Computed values

TiAl3-type VPt₃ (+3% biaxial strain in the (100) plane) was studied in GGA-PBEsol, where its mean atomic volume equals 14.8 Å^3/atom. As measured, unstrained VPt3 (I4/mmm) has a volume of 14.36 Å³/atom (diffraction).